| Formula | Symmetry | Theory | Characteristic Debye temperature Θ [K] | expt. |
|---|---|---|---|---|
| Ca2CuO3 (dicalcium cuprate) | Immm | HSE06+D3 | 605 | Debye temperature 521 K (single crystal, calorimetric, heat capacity) |
| Al3Pd2Sm | P6/mmm | B3LYP | 361 | - |
| Ni12Yb2P7 | P-6 | r2SCANh | 414 | - |